Calculated properties

At the r2SCAN+rVV10 level, Li$_2$Bi in Cmcm shows a formation energy of -0.52 eV per atom. Experimentally, AuCl (I41/amd) has a formation enthalpy of -35 kJ/mol (298 K, thermochemical tables). At the HSE06 level, AuCl in I41/amd shows a formation energy of -0.29 eV per atom. At the r2SCAN level, K$_7$Sr$_2$P in P-3m1 shows a formation energy of -0.30 eV per atom. At the r2SCAN level, Sc2CuH in I-4m2 shows a formation energy of -0.38 eV per atom. At the PBEsol level, V$_3$Co$_2$N in P4$_1$32 shows a formation energy of -0.59 eV per atom. According to r2SCAN+rVV10, Cu3TeI in P21 has a formation energy of -0.01 eV per atom. According to r2SCAN+rVV10, CaHg2TiCl6 in Fm-3m has a formation energy of -1.65 eV per atom. At the r2SCAN level, La$_2$Ir$_3$Pt in R-3m shows a formation energy of -0.87 eV per atom.